DFT results

With r2SCAN+rVV10, we obtain for GeAsSe (space group No. 12) a phonon cutoff frequency of 315 1/cm, a mean vibrational frequency of 165 1/cm, a Debye temperature from the first moment of the phonon density of states of 316 K, a maximum phonon gap of 28 1/cm, a ZPVE of 30.7 meV per atom and a gravimetric heat capacity at constant volume (298 K) of 0.310 J/(g K). Calculations on monoclinic zirconia with r2SCAN meta-GGA yield a phonon cutoff frequency of 805 1/cm, a highest zone-center longitudinal optical phonon frequency of 805 1/cm, a mean vibrational frequency of 375 1/cm, a Debye temperature from the first moment of the phonon density of states of 719 K, a maximum phonon gap of 0 1/cm and a ZPVE of 69.7 meV per atom. In experiments on ZrO2 (fluorite, Fm-3m), the zone-centre LO phonon is 680 cm⁻¹. Calculations on monoclinic LiYO₂ (space group No. 14) with r2SCAN meta-GGA yield a phonon cutoff frequency of 712 1/cm, a highest zone-center longitudinal optical phonon frequency of 712 1/cm, a mean vibrational frequency of 345 1/cm, a Debye temperature from the first moment of the phonon density of states of 661 K, a maximum phonon gap of 0 1/cm and a ZPVE of 64.1 meV per atom. With r2SCAN meta-GGA, we obtain for alpha-Sr₂GeN₂ (remark: may be too low, without LO-TO splitting) a phonon cutoff frequency of 657 1/cm. With r2SCAN+U, we obtain for fresnoite-type Rb₂V₃O₈ a phonon cutoff frequency of 1051 1/cm, a highest zone-center longitudinal optical phonon frequency of 1047 1/cm, a mean vibrational frequency of 361 1/cm, a Debye temperature from the first moment of the phonon density of states of 693 K, a maximum phonon gap of 197 1/cm and a ZPVE of 67.2 meV per atom. With r2SCAN meta-GGA, we obtain for copper chromium disulfide (space group No. 160) a phonon cutoff frequency of 413 1/cm, a mean vibrational frequency of 222 1/cm, a Debye temperature from the first moment of the phonon density of states of 425 K, a maximum phonon gap of 37 1/cm, a ZPVE of 41.2 meV per atom and a gravimetric heat capacity at constant volume (298 K) of 0.498 J/(g K). When it is measured, the Debye temperature is 261 K (polycrystal, from elastic constants, from pulse-echo speeds of sound at room temperature). Calculations on lithium hexafluorogermanate (space group No. 150) with r2SCAN meta-GGA yield a phonon cutoff frequency of 683 1/cm, a highest zone-center longitudinal optical phonon frequency of 683 1/cm, a mean vibrational frequency of 332 1/cm, a Debye temperature from the first moment of the phonon density of states of 637 K, a maximum phonon gap of 50 1/cm and a ZPVE of 61.7 meV per atom. Calculations on K2Cu(CO3)2 (space group Fdd2) with r2SCAN meta-GGA yield a phonon cutoff frequency of 1598 1/cm, a highest zone-center longitudinal optical phonon frequency of 1598 1/cm, a mean vibrational frequency of 493 1/cm, a Debye temperature from the first moment of the phonon density of states of 947 K, a maximum phonon gap of 227 1/cm and a ZPVE of 91.8 meV per atom. Calculations on Mn₃Co₄Ga (space group No. 139) with r2SCAN meta-GGA yield a phonon cutoff frequency of 328 1/cm, a mean vibrational frequency of 225 1/cm, a Debye temperature from the first moment of the phonon density of states of 431 K, a maximum phonon gap of 0 1/cm, a ZPVE of 41.8 meV per atom and a gravimetric heat capacity at constant volume (298 K) of 0.383 J/(g K). Calculations on EuRu₂As₂ (space group No. 139) with r2SCAN meta-GGA yield a phonon cutoff frequency of 284 1/cm, a mean vibrational frequency of 166 1/cm, a Debye temperature from the first moment of the phonon density of states of 318 K, a maximum phonon gap of 29 1/cm, a ZPVE of 30.8 meV per atom and a gravimetric heat capacity at constant volume (298 K) of 0.232 J/(g K). Calculations on Ba₂Fe₃O₈ (space group No. 2) with r2SCAN+U yield a phonon cutoff frequency of 706 1/cm, a highest zone-center longitudinal optical phonon frequency of 701 1/cm, a mean vibrational frequency of 330 1/cm, a Debye temperature from the first moment of the phonon density of states of 632 K, a maximum phonon gap of 0 1/cm and a ZPVE of 61.3 meV per atom. With r2SCAN meta-GGA, we obtain for yttrium sulfide (space group No. 62) a phonon cutoff frequency of 343 1/cm, a mean vibrational frequency of 200 1/cm, a Debye temperature from the first moment of the phonon density of states of 385 K, a maximum phonon gap of 0 1/cm, a ZPVE of 37.3 meV per atom and a gravimetric heat capacity at constant volume (298 K) of 0.418 J/(g K).